Simulation summary

* Nb(110) in contact with Si₂N₂O(110) (sinoite structure): r2SCAN+rVV10 (remark: this method failed its lab check) ideal work of separation (W_sep) 2.66 J m-2, min(W_sep, 2γ_metal) 2.66 J m-2, Young–Dupré contact angle 86 degrees
* β-Al₀.₇₅In₀.₅Ga₀.₇₅O₃–β-In₀.₂₅Ga₁.₇₅O₃ heterointerface on β-Al₀.₇₅In₀.₅Ga₀.₇₅O₃(2̄01): a dielectric-dependent hybrid+SOC (remark: this method failed a lab check: barrier for holes) valence band offset Ev(β-Al₀.₇₅In₀.₅Ga₀.₇₅O₃) − Ev(β-In₀.₂₅Ga₁.₇₅O₃) 0.112 eV
* rhombohedral Bi₃LuO₆ [R3̄], interstitial Lu: HSE06 (3+/+) CTL above the VBM 2.15 eV, (3+/+) CTL below the CBM 1.30 eV
* SrIn2Se4 [I422]: WC volume per atom 28.2 Å³/atom
* monoclinic Sn₅Se₆ [C2/m], (201̄) face: r2SCAN+rVV10 specific surface energy 0.34 J m-2
* NiRhP [P4/nmm]: r²SCAN N_3d(EF) of Ni in states/(eV·Ni atom) 0.12, N_4d(EF) of Rh in states/(eV·Rh atom) 0.12, N_3p(EF) of P in states/(eV·P atom) 0.082
* CaAg2 [P6/mmm]: mBEEF E_form -0.34 eV atom⁻¹ [experiment: CaAg2 (Imma): formation enthalpy -72 kJ/mol (by solution calorimetry)]
* hexagonal Al₃KGe₂O₉ [P6₃/mmc]: r²SCAN energy above the convex hull 0.0 meV atom⁻¹, crystal binding energy relative to isolated atoms 5.63 eV atom⁻¹, D_calc 3.62 g/cm3
* tetragonal ordered Sr₁.₅Ca₀.₅Li [P4/mmm]: LDA average DOS within approximately ±0.2 eV of the Fermi level 1.071 states/eV per atom
* orthorhombic Zn₂Dy [Imma]: r²SCAN Drude plasma energy ħΩ_p 4.19 eV, rms band velocity at the Fermi level 4.99 ×10⁵ m/s, figure of merit ρ0λ 14.8 ×10⁻¹⁶ Ω m², plasma frequency along the direction where it is lowest 3.79 eV, Drude plasma energy (maximum over directions) 4.82 eV, ρλ product along the best axis 12.7 ×10⁻¹⁶ Ω m²
* tetragonal Al₆AuCa [P4/mmm]: r²SCAN average imaginary part of the interband relative permittivity (800–2500 nm) 30
* monoclinic GdRbSiSe₄ [P2₁]: r2SCAN+rVV10 shifted to the HSE06 gap energy at which direct absorption first reaches 1 per micrometre 3.25 eV, calculated absorption onset relative to the band gap 0.15 eV, energy at which direct absorption first reaches 10 per micrometre 3.87 eV, 589 nm absorption coefficient due to k-conserving transitions 0.00 per μm, theoretical maximum power conversion efficiency of a 0.5 μm thick solar cell from direct absorption 2.4 %
* AuScSnS3 [Pnma]: r²SCAN volume per atom 22.3 Å³/atom
* trigonal Ti₂NbTaC₂ [P3m1]: r²SCAN E_form -0.70 eV atom⁻¹
* K3Cu2HP4O14 [P-1]: r²SCAN energy above the convex hull 0.0 meV atom⁻¹, crystal binding energy relative to isolated atoms 4.86 eV atom⁻¹, D_calc 3.05 g/cm3
* rhombohedral AuScO₂ [R3̄m]: SCAN harmonic average of the effective mass of holes over crystal directions 0.358 m_e
* hexagonal Sc₂PBi [P6₃/mmc]: PET-OMat-S (machine-learned potential) bulk elastic modulus 73 GPa
* monoclinic Cd₂K₂OSe₂ [C2/m], at 300 K: r2SCAN+rVV10 lattice thermal conductivity (κl) along [100] 1.3 W m-1 K-1, lattice thermal conductivity κl in the b direction 1.4 W m-1 K-1, c-axis lattice thermal conductivity 0.96 W m-1 K-1
* rhombohedral Al₃AuZr₂ [R3̄m]: r²SCAN net magnetic moment μ 0.13 μ_B/atom
* Co2Ga5 [P63/mmc]: r²SCAN average imaginary part of the interband relative permittivity (800–2500 nm) 36
* alpha-ZrSi [Pnma]: PBEsol volume per atom 17.3 Å³/atom [experiment: volume 17.41 Å³/atom (diffraction)]
* tetragonal Zn₂MnBa₂As₂O₂ [I4/mmm]: r²SCAN asymmetry parameter of the electric field gradient at Zn 0.00, magnitude of CQ(Zn) 2.06 MHz, highest nuclear quadrupole resonance frequency of zinc 0.619 MHz, principal component of the electric field gradient at the arsenic site 1.01 ×10²¹ V/m², asymmetry parameter of the electric field gradient at As 0.00, magnitude of CQ(As) 7.63 MHz
* Ti6RuFe, (100) film, about 11 Å thick ({110} on the underlying tetragonal axes), with Ni for the outermost Fe: HSE06 average DOS within approximately ±0.2 eV of the Fermi level 0.764 states/eV per atom
* orthorhombic AlNa₃As₂ [Ibam]: r²SCAN E_form -0.66 eV atom⁻¹
* kesterite SnZnCu₂S₄, (110) face, top layer CuSnS₂, then S and, on the other side, top layer S, then CuZn: r²SCAN average surface energy 0.58 J m-2, half the trace of the mean surface stress tensor (tensile positive) 0.4 N/m
* trigonal Cs₃ICl₂ [P3̄m1]: r2SCAN+rVV10 calculated energy gap 4.39 eV
* cubic Be₄FeSi [F4̄3m]: r²SCAN bulk elastic modulus 186 GPa
* tetragonal SmPm₄N₅ [I4]: r²SCAN hole effective mass mh* in the (001) plane 0.58 m_e, m*h,∥c 0.47 m_e
* triclinic CuBa₂TeO₆ [P1̄], at 300 K: r²SCAN lattice thermal conductivity (κl) along [100] 1.6 W m-1 K-1, lattice thermal conductivity κl in the b direction 1.3 W m-1 K-1, c-axis lattice thermal conductivity 1.5 W m-1 K-1
* CrPTe [P213]: r2SCAN shifted to the HSE06 gap long-wavelength refractive index 3.85, optical permittivity ε_opt 14.8, 589 nm refractive index 5.19, energy at which direct absorption first reaches 1 per micrometre 1.68 eV, calculated absorption onset relative to the band gap 0.40 eV, energy at which direct absorption first reaches 10 per micrometre 2.00 eV
* Tl2CoCl2F2 [C2/m]: r2SCAN+U+rVV10 magnitude of ms(Co) with SOC 2.55 μ_B
* LiZnP(110) [F4̄3m] with a GaP(110) [F4̄3m] overlayer, coincidence cell 2: r2SCAN+rVV10 with HSE06 band edges valence band offset Ev(GaP) − Ev(LiZnP) -0.207 eV, conduction band offset Ec(GaP) − Ec(LiZnP) 0.153 eV